formula	conventional cell volume (measured)
SiS2 (I-42d, Z = 4, X-ray diffraction)	256.1 Å³, or 21.34 Å³ per atom
K2FeF5 (Pnma, 32 atoms per cell, 296 K, diffraction)	484.8 Å³, or 15.15 Å³ per atom